{"formula": "NaLuTe2", "sg": "R-3m, No. 166", "xc": "r²SCAN+rVV10", "volume [Å³/atom]": 30.0}
{"formula": "V", "sg": "Im-3m, No. 229", "case": "3 GPa", "xc": "r2SCAN meta-GGA", "volume [Å³/atom]": 13.3, "experiment": "V (Im-3m) at ambient pressure: volume 13.86 Å³/atom (diffraction)"}
{"formula": "UIr2Ge2", "sg": "P4/nmm, No. 129", "xc": "r2SCAN meta-GGA", "volume [Å³/atom]": 17.9}
{"formula": "OsSi", "sg": "Pm-3m, No. 221", "xc": "DFT (PBEsol)", "volume [Å³/atom]": 12.6, "experiment": "OsSi (P213): volume 13.22 Å³/atom (diffraction)"}
{"formula": "AlInN2", "sg": "R-3m", "xc": "r2SCAN meta-GGA", "volume [Å³/atom]": 10.4}
{"formula": "ZnGeN2", "sg": "P3m1, No. 156", "case": "+1.6% strain applied along the [11-20] axis", "xc": "DFT (PBE)", "volume [Å³/atom]": 12.0, "experiment": "unstrained ZnGeN2 (Pna21): volume 11.40 Å³/atom (diffraction)"}
{"formula": "Na2ScMnF7", "sg": "Ima2, No. 46", "xc": "PBE+U", "volume [Å³/atom]": 14.7}
{"formula": "RbCdAs", "sg": "P-6m2, No. 187", "xc": "r2SCAN meta-GGA", "volume [Å³/atom]": 32.6}
{"formula": "KAgSe", "sg": "P63/mmc", "xc": "r2SCAN meta-GGA", "volume [Å³/atom]": 27.3, "experiment": "KAgSe (P4/nmm): volume 25.84 Å³/atom (diffraction)"}
{"formula": "Mg2SnS4", "sg": "Cmmm, No. 65", "xc": "r2SCAN meta-GGA", "volume [Å³/atom]": 20.5}
{"formula": "OsS2", "sg": "Pnnm", "xc": "DFT-LDA", "volume [Å³/atom]": 15.2, "experiment": "OsS2 (Pa-3): volume 14.79 Å³/atom (diffraction)"}
{"formula": "marcasite FeS2", "sg": "Pnnm", "case": "at 10 GPa", "xc": "PET-OMAD-S (machine-learned potential)", "volume [Å³/atom]": 12.3, "experiment": "FeS2 (Pnnm) at ambient pressure: volume 13.61 Å³/atom (diffraction)"}
{"formula": "cubic SrF2", "case": "-2.4% (001) biaxial strain", "xc": "PBE+D3(BJ)", "volume [Å³/atom]": 15.9, "experiment": "unstrained SrF2 (Fm-3m): volume 16.26 Å³/atom (diffraction)"}
{"formula": "anatase (TiO2)", "xc": "DFT (PBEsol)", "volume [Å³/atom]": 11.4, "experiment": "volume 11.36 Å³/atom (diffraction)"}
{"formula": "Cu2WO4", "sg": "Imm2, No. 44", "xc": "HSE06 hybrid DFT", "volume [Å³/atom]": 12.7, "experiment": "Cu2WO4 (P1): volume 12.58 Å³/atom (diffraction)"}
{"formula": "Li2LaBO4", "sg": "I-42m, No. 121", "xc": "r2SCAN meta-GGA", "volume [Å³/atom]": 9.9}